formula & symmetry & system & functional & remark & result & observed \\
\hline
YVFe4 & F-43m & - & r²SCAN & metallic, and in good metals electrons carry most of the heat & bulk modulus divided by modulus of rigidity 2.01; vl 5.37 km/s; transverse sound velocity 2.94 km/s; Debye-averaged speed of sound 3.27 km/s; Debye temp. 397 K; minimum lattice contribution to the thermal conductivity 1.0 W m⁻¹ K⁻¹ & - \\
Ag2HgSiO4 & Fmm2 & - & r²SCAN & - & average Bader volume of Ag 19.4 Å^3; average Bader volume of Hg 19.6 Å^3; average Bader volume of Si 2.9 Å^3; average Bader volume of O 13.4 Å^3 & - \\
BeP2 & C2/c & - & DD-RSH-CAM & - & calculated excess of the smallest direct bandgap over the fundamental bandgap at the DD-RSH-CAM level 0.10 eV & - \\
TaMo7 & P4/mmm & - & HSE06 & - & atomic volume 16 Å^3/atom & - \\
LiGa3Al6SnAs10 & R3m & temperature: 300 & HSE06 & - & lattice thermal conductivity along the most conductive direction at 300 K from the Boltzmann transport equation with HSE06 23.21 W m⁻¹ K⁻¹; isotropic average of κl at 300 K in the absence of isotopic disorder (HSE06 Boltzmann transport calculation) 16.62 W m⁻¹ K⁻¹; four-phonon scattering rate normalized to the total rate for heat-carrying phonons at 300 K (BTE at the HSE06 level) 12.2 %; cutoff MFP giving half of the total lattice thermal conductivity at 300 K by the BTE with the HSE06 hybrid functional 81.5 nm; κ_lat (a axis, 300 K, HSE06 BTE) 23.21 W m⁻¹ K⁻¹; lattice thermal conductivity along the b axis at 300 K from the Boltzmann transport equation with HSE06 23.21 W m⁻¹ K⁻¹ & - \\
PrOs4As12 & Im-3 & - & r²SCAN & - & occupied As 4p band center relative to the Fermi level -3.28 eV & - \\
Pd4Ag3Au & I4/mmm & - & r²SCAN & - & N(EF) including spin-orbit coupling 0.43 per eV per atom & - \\
alpha-quartz GeO2 & - & - & HSE06 & - & electronic dielectric constant 2.75; lowest zone-center optical phonon frequency 118 cm⁻¹; top of the phonon spectrum at Γ with the LO–TO correction applied 986 cm⁻¹ & GeO2 (P42/mnm): electronic permittivity 4.4 (along c) \\
Zr5Se4 & I4/m & - & r²SCAN & - & atomic volume 22 Å^3/atom & - \\
La6WO12 & R-3 & La self-interstitial (La_i) & r²SCAN with HSE06 band edges & further charges may be stable & zero-phonon line energy E_ZPL for capture of a hole by the defect with charge +2 3.06 eV; lattice relaxation energy for hole capture by the +2 charge state 1.06 eV; ⟨ħω⟩ (h⁺ capture, initial q = +2) 66 meV; lower limit of the Huang-Rhys parameter for hole capture at q = +2 16.2; classical nonradiative hole-trapping barrier (defect charge +2 before capture) 0.94 eV; emission peak energy for radiative hole capture in charge state +2 2.00 eV & - \\
GdInBr6 & C2 & - & r²SCAN+U ΔSCF, scaled to measurement & - & estimated lowest 4f→5d absorption energy of Ce³⁺ 3.10 eV & - \\
Ba2CuSbO6 & I4/mmm & - & r²SCAN & - & real permittivity ε′ at 633 nm 1.0; absorptive part ε2 of the complex permittivity for 633 nm light 6.9 & - \\
CoPt4Ni & P4/mmm & - & GGA-PBEsol & - & ΔHf -0.1 eV atom⁻¹ & - \\
RbMnBr3 & P63/mmc & - & HSE06 & - & calculated minimum direct band gap 4.63 eV & - \\
sillenite Bi12TiO20 & - & substitutional N on the O site (NO), 8c (0.19, 0.19, 0.19) & r²SCAN with HSE06 band edges & - & emission FWHM at 300 K for electron capture in charge state 0 0.58 eV & - \\
PtSnTe & P213 & - & r²SCAN & - & B0 107 GPa & - \\
GdY3O6 & C2 & - & r²SCAN and HSE06 & - & elastic stiffness constant C11 237 GPa; elastic stiffness constant C12 112 GPa; elastic stiffness constant C13 92.7 GPa; elastic stiffness constant C22 219 GPa; elastic stiffness constant C23 112 GPa; elastic stiffness constant C33 237 GPa & - \\
orthorhombic ScAlN2(110) [wurtzite (10-10)] deposited on orthorhombic Ca2SiO4(100) & - & - & r²SCAN+rVV10 with HSE06 band edges & - & valence band lineup (ScAlN2 measured from Ca2SiO4) 1.83 eV; conduction band lineup (ScAlN2 measured from Ca2SiO4) 0.11 eV & - \\
tetragonal ZrH2(101)/monoclinic GaTe(20-1) & - & - & r²SCAN+rVV10 & this method failed a lab check: work of separation & ideal work of separation 0.45 J/m² & - \\
Ti3Mn5Al & C2/m & double counting: fixed, bands: r2scan, kelvin: 600 & r²SCAN+DMFT at 600 K with a fixed double counting, paramagnetic & - & calculated paramagnetic-phase band gap from dynamical mean-field theory 0.0 eV; maximum single-axis long-lived local moment of the paramagnetic phase from DMFT 0.56 μ_B; maximum root-mean-square z component of the instantaneous local moment in DMFT 2.13 μ_B & - \\
Hf4Fe & I4/m & under 6 GPa & GGA-PBEsol & - & DOS within ~0.2 eV of EF 1.034 states/eV per atom; spin polarization near the Fermi level 4.33 %; largest single-site spin moment (m_max) 0.315 μ_B & - \\
NdMn4Si2 & Cmmm & - & r²SCAN & - & ΔHf -0.4 eV atom⁻¹ & - \\
ThRh4B4 & P4_2/nmc & (100) slab, ThRh2B2 termination above B & r²SCAN & - & E_vac − EF 3.3 eV & - \\
Mn2NbAl & Fm-3m & double counting: fixed, bands: pbesol, kelvin: 600 & PBEsol+DMFT at 600 K with a fixed double counting, paramagnetic & - & calculated paramagnetic-phase band gap from dynamical mean-field theory 0.0 eV; m*/m_band (DMFT) 2.95; DMFT Sommerfeld coefficient per mole of formula units 51.2 mJ/(mol K²); maximum single-axis long-lived local moment of the paramagnetic phase from DMFT 1.55 μ_B; maximum root-mean-square z component of the instantaneous local moment in DMFT 2.49 μ_B & - \\
MnCoNiMg & F-43m & - & GGA-PBEsol & - & B0 150 GPa & - \\
SrLaFeSnO6 & Pc & - & r²SCAN+U & - & constant-volume specific heat (Cv, 298 K) 0.408 J/(g K) & - \\
cubic ZnS(110) deposited on zinc-blende BN(110) & - & - & r²SCAN+rVV10 with HSE06 band edges & - & valence band lineup (ZnS measured from BN) 0.862 eV; conduction band lineup (ZnS measured from BN) -1.53 eV & - \\
C9H11Cl2NO2 & C2/m & - & r²SCAN+rVV10 & - & electron DOS effective mass 9.9 m_e; conduction band effective density of states Nc at 300 K 7.8e+20 per cm³; energy separation to the next conduction band 0.00 eV; effective hole mass 19 m_e; valence band DOS mass 15 m_e; hole effective density of states (Nv) at 300 K 1.4e+21 per cm³ & - \\
hexagonal ZnTiO3 & - & substrate: sapphire(0001) & r²SCAN & - & in-plane strain ε at the optimal simple epitaxial match with sapphire(0001) 6.1 %; misfit strain for the best symmetry-preserving match to sapphire(0001) 6.1 %; lattice-mismatch strain for the best simple, symmetry-conserving fit to an α-Al2O3(0001) substrate 6.1 % & - \\
ScInO3 & P6_3/mmc & 600 K & r²SCAN & - & ω at 50% κph accumulation 102 cm⁻¹; ω at 90% κph accumulation 311 cm⁻¹ & - \\
Ca2SnTe3 & Immm & holes & r²SCAN with spin–orbit coupling & The undoped crystal's own electrons and holes change the coefficient by 10 μV/K or more up to 10¹⁸ per cm³ at 900 K, and the second set's often at heavier doping and lower temperature too. Those values hang on the gap, and on giving electrons and holes the same relaxation time. r2SCAN usually makes a gap too narrow. HSE06 gives these bands a gap of 1.51 eV & thermopower S with 1e+18 carriers/cm³ at 300 K 581 μV K⁻¹; thermopower S with 1e+19 carriers/cm³ at 300 K 385 μV K⁻¹; thermopower S with 1e+20 carriers/cm³ at 300 K 208 μV K⁻¹; thermopower S with 1e+21 carriers/cm³ at 300 K 38 μV K⁻¹ & - \\
Ni6SnTeSe & I4mm & - & HSE06 & - & calculated band gap Eg 0.0 eV & - \\